{"compound": "tetragonal dichromium boride", "system": "Mn at infinite dilution", "method": "r²SCAN", "remark": "it replaces Cr", "solution enthalpy at the solid solubility limit [eV]": 0.06, "misfit volume ΔV [Å³ per solute atom]": 0.6, "μ_solute [μB]": 2.1}
{"compound": "Al5P4Sb", "space_group": "I-4m2", "method": "r²SCAN", "lowest Γ-point phonon frequency excluding acoustic modes (imaginary reported as negative) [cm⁻¹]": 72.59, "isotropic average of the lattice thermal conductivity tensor at 300 K [W m⁻¹ K⁻¹]": 35.30, "300 K lattice thermal conductivity (LTC) transverse to the c axis [W m⁻¹ K⁻¹]": 44.73, "Tr(κL)/3 at 300 K with zero isotopic mass variance [W m⁻¹ K⁻¹]": 35.62}
{"compound": "hafnium(IV) silicate", "space_group": "I41/amd", "method": "HSE", "calculated Eg [eV]": 7.2, "experiment": "HfSiO4 (amorphous): band gap 6.0 eV"}
{"compound": "Ni4Fe3Ta2", "space_group": "C2/m", "method": "PBEsol+DMFT", "largest persistent d-electron local moment in the paramagnet [μB]": 1.244, "maximum instantaneous local moment of a d shell [μB]": 2.100, "QP mass enhancement": 2.186}
{"compound": "Cs2Rb2ZnAs2", "space_group": "R-3m", "method": "r2SCAN+rVV10", "in-plane (ab) hole effective mass [m₀]": 1.9, "c-axis hole effective mass [m₀]": 1.2}
{"compound": "V2TiB4", "space_group": "Immm", "method": "r²SCAN", "⟨q_Bader⟩(Ti) [e]": 1.54, "⟨q_Bader⟩(V) [e]": 1.09, "⟨q_Bader⟩(B) [e]": -0.93}
{"compound": "NiCuCa2N2", "space_group": "Pmmm", "method": "r²SCAN", "ρλ along the worst axis [×10⁻¹⁶ Ω m²]": 975}
{"compound": "AlNbTiC", "space_group": "P63mc", "method": "r²SCAN", "unscreened free-electron (Drude) plasma energy [eV]": 3.51, "lowest bare plasma energy over all polarisations [eV]": 3.40, "lowest plasmon energy [eV]": 18.41, "solar energy absorption of an opaque layer [%]": 49, "fraction of daylight transmitted by a 10-nm-thick film [%]": 30, "hyperbolic bandwidth [eV]": 0.00}
{"compound": "tetragonal bismuth(III) oxybromide", "method": "HSEsol", "calculated Eg [eV]": 3.0, "experiment": "band gap 2.75 eV"}
{"compound": "Ba2Sc2O5", "space_group": "Pbam", "system": "electrons", "method": "r2SCAN+SOC", "maximum S²σ/τ at 300 K [×10¹⁰ W/(m K² s)]": 5.4, "maximum S²σ/τ at 600 K [×10¹⁰ W/(m K² s)]": 15, "maximum S²σ/τ at 900 K [×10¹⁰ W/(m K² s)]": 24}
{"compound": "K2Ni(NO3)4", "space_group": "Cc", "method": "r2SCAN+U", "single-crystal elastic constant C11 [GPa]": 37.1, "single-crystal elastic constant C12 [GPa]": 15.0, "single-crystal elastic constant C13 [GPa]": 17.5, "single-crystal elastic constant C22 [GPa]": 28.4, "single-crystal elastic constant C23 [GPa]": 15.1, "single-crystal elastic constant C33 [GPa]": 36.2}
{"compound": "VZrTiTe6", "space_group": "Cm", "system": "at the lattice parameters of HfZrVTe6", "method": "r2SCAN+rVV10", "density of states within about 0.2 eV of the Fermi energy [states/eV per atom]": 0.348, "spin polarization ratio near the Fermi energy [%]": 39.24, "maximum atom-resolved spin moment [μB]": 1.918}
{"compound": "antiperovskite PtMn3N", "method": "r²SCAN", "remark": "not the ground state", "lowest Γ-point phonon frequency excluding acoustic modes (imaginary reported as negative) [cm⁻¹]": 133.4}
{"compound": "geikielite (magnesium titanium trioxide)", "method": "r²SCAN", "remark": "without LO-TO splitting", "highest phonon wavenumber at q = 0 (without LO–TO splitting) [cm⁻¹]": 715, "experiment": "highest zone-centre phonon 714 cm⁻¹ (powder, 293 K, Raman spectroscopy)"}
{"compound": "ThRb2F6", "space_group": "P-62m", "method": "r²SCAN", "K/G": 2.32, "longitudinal sound velocity vL [km s⁻¹]": 3.68, "transverse sound velocity [km s⁻¹]": 1.93, "Debye-averaged speed of sound [km s⁻¹]": 2.16, "Debye temperature [K]": 248, "minimum lattice contribution to the thermal conductivity [W m⁻¹ K⁻¹]": 0.63}
{"compound": "AlYSr2Te5", "space_group": "Cmc21", "system": "F_Te center, 4a site at x = 0, y = 0.5, z = 0.42, growth conditions giving the lowest defect formation energy", "method": "r2SCAN+rVV10 with HSE06 band edges", "remark": "further charges may be stable", "defect formation energy ΔHD,q (q = +1, EF = EV) [eV]": 0.04, "defect formation energy ΔHD,q (q = -1, EF = EV) [eV]": 3.35}
{"compound": "Au2Pd3Zr", "space_group": "Cmmm", "method": "r²SCAN", "single-crystal elastic constant C11 [GPa]": 229, "single-crystal elastic constant C12 [GPa]": 136, "single-crystal elastic constant C13 [GPa]": 145, "single-crystal elastic constant C22 [GPa]": 232, "single-crystal elastic constant C23 [GPa]": 137, "single-crystal elastic constant C33 [GPa]": 236}
{"compound": "TlCaO6Br", "space_group": "P312", "system": "at the lattice parameters of CaTlO6I", "method": "GAM", "remark": "doubtful", "mean high-frequency relative permittivity": 4.803, "polarization-averaged long-wavelength refractive index": 2.192}
{"compound": "pyrite-type tin(IV) oxide", "space_group": "Pa-3", "system": "C_O center", "method": "r2SCAN with HSE06 band edges", "remark": "further charges may be stable", "donor level (+/0) above Ev [eV]": 2.56, "donor level (+/0) below Ec [eV]": 0.01}
{"compound": "SnInAgMg", "space_group": "P3m1", "method": "PET-MAD-S 1.6 (machine-learned potential)", "lowest Γ-point phonon frequency excluding acoustic modes (imaginary reported as negative) [cm⁻¹]": 61.24}
{"compound": "IrAg6F12", "space_group": "R-3", "method": "r²SCAN", "vib. free energy (50 K) [meV/atom]": 35, "vib. free energy (100 K) [meV/atom]": 30, "vib. free energy (200 K) [meV/atom]": 9, "vib. free energy (298 K) [meV/atom]": -22, "vib. free energy (600 K) [meV/atom]": -159, "vib. free energy (1000 K) [meV/atom]": -399}
{"compound": "rock-salt PbTe", "space_group": "Fm-3m", "system": "Pb and Te on each other's sites, charge: 0", "method": "r2SCAN+rVV10", "swap energy ΔE_swap for two nearby atoms [eV]": 2.87}
{"compound": "amorphous Si28.4Al7.6O55.7N8.3", "method": "r2SCAN+rVV10", "remark": "a learned potential made the glass; the cells have voids", "high-frequency dielectric constant ε∞": 2.51, "εs": 5.23}
{"compound": "amorphous Na6.1O62.5K6.7Ba3.8P20.9", "method": "r2SCAN+rVV10", "remark": "a learned potential made the glass", "specific heat capacity in the harmonic approximation at 100 K [J g⁻¹ K⁻¹]": 0.319, "specific heat capacity in the harmonic approximation at 150 K [J g⁻¹ K⁻¹]": 0.434, "specific heat capacity in the harmonic approximation at 200 K [J g⁻¹ K⁻¹]": 0.523, "specific heat capacity in the harmonic approximation at 250 K [J g⁻¹ K⁻¹]": 0.593, "specific heat capacity in the harmonic approximation at 300 K [J g⁻¹ K⁻¹]": 0.650, "specific heat capacity in the harmonic approximation at 400 K [J g⁻¹ K⁻¹]": 0.736}
{"compound": "lithium titanyl arsenate", "space_group": "Pnma", "method": "HSE", "calculated Eg [eV]": 5.2}
{"compound": "NaCsSiS3", "space_group": "P-1", "method": "r2SCAN+rVV10", "hole effective mass along a direction 6° from [11−1] [m₀]": 2.0, "hole effective mass along a direction 20° from [1−1−1] [m₀]": 3.5, "hole effective mass along a direction 18° from [101] [m₀]": 11}
{"compound": "monoclinic BaBiO3", "space_group": "C2/m", "method": "r2SCAN+SOC", "remark": "The undoped crystal's own electrons and holes change the coefficient by 10 μV/K or more up to 10¹⁸ per cm³ at 300 K, up to 10²⁰ at 600 K and up to 10²⁰ at 900 K, and the second set's often at heavier doping and lower temperature too. Those values, of which some even have their sign reversed, hang on the gap, and on giving electrons and holes the same relaxation time. r2SCAN usually makes a gap too narrow. HSE06 gives these bands a gap of 0.59 eV", "undoped Seebeck coefficient at 300 K in the density-of-states scattering model [uV/K]": -365, "undoped Seebeck coefficient at 600 K in the density-of-states scattering model [uV/K]": -205, "undoped Seebeck coefficient at 900 K in the density-of-states scattering model [uV/K]": -151}
{"compound": "tetragonal W2B(211)/monoclinic GaTe(20-1) junction", "method": "r2SCAN+rVV10", "shortest distance across the interface [angstrom]": 2.78, "interface dipole potential step ΔV [eV]": 0.19}
{"compound": "Mn3Sr4O9", "space_group": "P321", "method": "r2SCAN+U", "mean atomic volume [Å³/atom]": 13}
{"compound": "AlGaAs2(001) with an YIn overlayer", "method": "r2SCAN with HSE06 band edges", "remark": "this method failed its lab check", "n-SBH [eV]": 0.47, "p-SBH [eV]": 1.27}
{"compound": "SnPO4F", "space_group": "Pnma", "system": "conduction-band electrons", "method": "r2SCAN+SOC", "Seebeck coefficient at 600 K and a carrier concentration of 1e+18 cm⁻³ [uV/K]": -492, "Seebeck coefficient at 600 K and a carrier concentration of 1e+19 cm⁻³ [uV/K]": -296, "Seebeck coefficient at 600 K and a carrier concentration of 1e+20 cm⁻³ [uV/K]": -123}
{"compound": "CuPdMn2Sb2", "space_group": "R3m", "method": "r²SCAN", "mean atomic volume [Å³/atom]": 19}